First-principles data

crystal & space group & theory & average volume per atom [Å3/atom] & experiment \\
\hline
zinc-blende GaN & - & HSE & 11.4 & GaN (P63mc): volume 11.52 Å³/atom (diffraction) \\
AgCd2GaS4 & Pmn21 & revPBE+D3 & 22.9 & volume 23.30 Å³/atom (293 K, diffraction) \\
monoclinic Ag1 Br3 Cu1 Tl1 & P2_1/m & r²SCAN+rVV10 & 26.9 & - \\
cubic Co3 Cu1 N1 & Pm-3m & r²SCAN & 10.3 & - \\
rhombohedral O12 Pu1 Tb6 & R-3 & r²SCAN & 14.2 & - \\
monoclinic Br8 Ca2 Cd1 Sr1 & P2/m & r²SCAN+rVV10 & 32.3 & - \\
cubic Al3 C1 Sc3 & Fd-3m & r²SCAN & 16.9 & - \\
orthorhombic Au2 Na4 P1 Sb1 & Amm2 & GGA-PBEsol & 23.3 & - \\